DFT results

- Rb<sub>2</sub>Te<sub>2</sub> in P-62m: r2SCAN + spin-orbit coupling spin splitting ΔE<sub>VB</sub> 0.00 meV, CB spin splitting 0.00 meV
- ReO<sub>3</sub>Cl in P2<sub>1</sub>/c: r2SCAN+rVV10 Re-site V<sub>zz</sub> -6.12 ×10²¹ V/m², asymmetry parameter of the electric field gradient at Re 0.72, magnitude of C<sub>Q</sub>(Re) 287 MHz, highest Re NQR frequency 79.6 MHz, Cl-site V<sub>zz</sub> 17.2 ×10²¹ V/m², asymmetry parameter of the electric field gradient at Cl 0.03
- Ag<sub>2</sub>Mn(BO<sub>3</sub>)<sub>2</sub> in R-3, 300 K: r2SCAN+U lattice contribution to the thermal conductivity parallel to a 3.6 W m-1 K-1, lattice thermal conductivity along the b axis 3.6 W m-1 K-1, c-axis phonon thermal conductivity k<sub>ph</sub> 1.9 W m-1 K-1
- Rb<sub>2</sub>Bi<sub>2</sub>PaS<sub>6</sub> in C2/m: r2SCAN+rVV10 ⟨q<sub>Bader</sub>⟩(Rb) 0.82 e, ⟨q<sub>Bader</sub>⟩(Bi) 1.38 e, ⟨q<sub>Bader</sub>⟩(Pa) 2.23 e, ⟨q<sub>Bader</sub>⟩(S) -1.11 e
- amorphous boron-carbon-hydrogen (10 at.% B, 58 at.% C and 32 at.% H, mass density 2.536 g cm⁻³): r2SCAN+rVV10 (remark: a learned potential made the glass; the glass is under strong stress) Cahill minimum lattice thermal conductivity at 300 K 2.0 W m-1 K-1, Cahill–Pohl κ<sub>min</sub>(T → ∞) 5.3 W m-1 K-1, speed of sound (longitudinal) 13.7 km/s, transverse acoustic velocity 7.91 km/s
- TlHgInF<sub>2</sub> in P2<sub>1</sub>/m: r2SCAN+rVV10 shifted to the HSE06 gap RI (long-wavelength limit) 3.06, high-frequency dielectric constant ε<sub>∞</sub> 9.38, index of refraction n for 589 nm light 3.72, double refraction at long wavelengths 0.858, birefringence (λ = 589 nm) 1.270, energy at which direct absorption first reaches 1 per micrometre 0.86 eV
- orthorhombic LaRh (010) on trigonal SrZn<sub>2</sub>As<sub>2</sub> (10-11): r2SCAN+rVV10 shortest interfacial contact distance 2.59 Å, dipole potential step across the interface -0.813 eV
- Y<sub>3</sub>Co in Pnma, (010) facet, outermost layer Y, subsurface YCo: r²SCAN work function Φ 2.86 eV
- Cs<sub>2</sub>Sb<sub>3</sub>O(PO<sub>4</sub>)<sub>3</sub> in P-1, 300 K: r²SCAN ω at 50% κ<sub>ph</sub> accumulation (100 nm grains) 29 cm-1, ω at 90% κ<sub>ph</sub> accumulation (100 nm grains) 243 cm-1
- BaSbSe<sub>2</sub>F in P-1: HSE calculated bandgap in the monolayer limit 2.19 eV
- NaTlPaCl6 in P-31c: HSE calculated minimum direct energy gap 3.42 eV
- Li4OI2 in I4/mmm, on the lattice of Li4OBr2: HSE06+BSE electron–hole binding energy of the lowest direct excitonic state 0.428 eV, E<sub>X</sub> (lowest bright state) 5.382 eV, RI at 589 nm (incl. excitons) 2.355
- Ba4TiSb4 in P42/nmc, La on Ba's site: HSE (1+/0) CTL above the VBM 0.76 eV, (1+/0) CTL below the CBM 0.33 eV
- Tl<sub>2</sub>Ag<sub>3</sub>(PO<sub>4</sub>)<sub>3</sub> in C2/c: r2SCAN shifted to the HSE06 gap RI (long-wavelength limit) 1.90, high-frequency dielectric constant ε<sub>∞</sub> 3.59, index of refraction n for 589 nm light 1.95, double refraction at long wavelengths 0.041, birefringence (λ = 589 nm) 0.051, energy at which direct absorption first reaches 1 per micrometre 3.02 eV
- Ti<sub>4</sub>MoGeSi<sub>2</sub> in Imm2, -2.4% biaxial strain parallel to (001): HSE calculated band-gap energy 0.00 eV
- Cu<sub>2</sub>HgSiS<sub>4</sub> in Pmn2<sub>1</sub>, La substitutional on Hg (LaHg): DD-RSH-CAM (remark: further charges may be stable) (1+/1-) CTL above the VBM 2.03 eV, (1+/1-) CTL below the CBM 0.11 eV
- BaCaTa2O7 in Immm: r²SCAN magnitude of C<sub>Q</sub>(Ta) 1433 MHz, highest Ta NQR frequency 303 MHz
- VCl3 in R-3: r2SCAN+rVV10 volume per atom 22.2 Å3/atom; vs experiment: volume 22.62 Å³/atom (diffraction)
- Pt<sub>3</sub>Pd<sub>5</sub> in R-3m, constrained to the Pt<sub>3</sub>Ag<sub>5</sub> lattice: r²SCAN calculated band-gap energy 0.00 eV
- KGeAsTe<sub>3</sub> in P2<sub>1</sub>/m: r2SCAN+rVV10 As 4s electron count per atom (filled states) 2.0, centroid of the occupied As 4s PDOS (E<sub>VBM</sub> = 0) -10.51 eV, As 4p electron count per atom (filled states) 2.9, centroid of the occupied As 4p PDOS (E<sub>VBM</sub> = 0) -4.37 eV, Te 5s electron count per atom (filled states) 1.8, centroid of the occupied Te 5s PDOS (E<sub>VBM</sub> = 0) -10.96 eV
- Nb<sub>4</sub>Ru<sub>4</sub>CN<sub>3</sub> in P-1: GGA-PBEsol formation energy per atom -0.61 eV/atom
- CrMnRu in Imma: r²SCAN bare plasma frequency ω<sub>pl</sub> 3.87 eV, square root of the mean-square Fermi velocity 2.76 ×10⁵ m/s, λ × ρ<sub>0</sub> 10.2 ×10⁻¹⁶ Ω m², lowest plasma frequency ω<sub>p</sub> 3.21 eV, ω<sub>p</sub>,max 4.16 eV, resistivity–mean free path product along the best axis 8.91 ×10⁻¹⁶ Ω m²
- B2 CoGa in Pm-3m, +1.2% uniaxial strain along [001]: r2SCAN-L (remark: doubtful: the average over energy may be far from the value at the Fermi level itself, and can even change the other way) density of states N(E) averaged over approximately E<sub>F</sub> ± 0.2 eV 0.656 states/eV per atom
- ScRu<sub>2</sub>Si in P4/mmm: r²SCAN bare plasma frequency ω<sub>pl</sub> 5.36 eV, square root of the mean-square Fermi velocity 5.95 ×10⁵ m/s, λ × ρ<sub>0</sub> 10.8 ×10⁻¹⁶ Ω m², lowest plasma frequency ω<sub>p</sub> 5.20 eV, ω<sub>p</sub>,max 5.66 eV, resistivity–mean free path product along the best axis 9.55 ×10⁻¹⁶ Ω m²
- Ca<sub>2</sub>Fe<sub>2</sub>O<sub>7</sub> in Imma: r2SCAN+U u<sub>rms</sub>(O) along a at 298 K 0.078 Å, root-mean-square displacement of oxygen atoms along b at 298 K 0.085 Å, √⟨u_c²⟩ of O at 298 K 0.081 Å
- amorphous La72Al28 oxide: r2SCAN+rVV10 (remark: a learned potential made the glass) Cahill minimum lattice thermal conductivity at 300 K 0.76 W m-1 K-1, Cahill–Pohl κ<sub>min</sub>(T → ∞) 0.83 W m-1 K-1, speed of sound (longitudinal) 4.67 km/s, transverse acoustic velocity 2.31 km/s
- ordered In<sub>0.25</sub>Ga<sub>0.75</sub>Te in I422: HSE calculated minimum direct energy gap 0.36 eV
- MnCoP<sub>6</sub> in C2/m: r²SCAN distance between the nearest cobalt and phosphorus atoms 2.22 Å, NN P–P separation 2.22 Å, distance between the nearest manganese and phosphorus atoms 2.30 Å
- ordered MgS<sub>0.5</sub>Te<sub>0.5</sub> in P3m1, -1% axial strain in the [0001] direction: HSE softest optical mode frequency at q = 0 (negative if unstable) 32.23 cm-1
- As<sub>2</sub>Te<sub>5</sub> in C2/m: r2SCAN+rVV10 absorption cross section per particle volume (C<sub>abs</sub>/V) for a small sphere immersed in water, 400 to 700 nm 7.9 μm²/μm³, absorption cross section per particle volume (C<sub>abs</sub>/V) for a small sphere immersed in water, 700 to 1350 nm 2.4 μm²/μm³
- NaMgYI<sub>6</sub> in P312: SevenNet-l3i5+D3(BJ) (machine-learned potential) polycrystalline shear modulus in the Voigt-Reuss-Hill approximation 7.81 GPa, Young's modulus (Voigt–Reuss–Hill average) 20.89 GPa, elastic tensor component C<sub>11</sub> 34.86 GPa, elastic tensor component C<sub>12</sub> 18.44 GPa, elastic tensor component C<sub>13</sub> 14.80 GPa, elastic tensor component C<sub>33</sub> 28.24 GPa
- Y<sub>2</sub>RuAl in Fm-3m: r²SCAN total magnetic moment per atom 0.00 μ_B/atom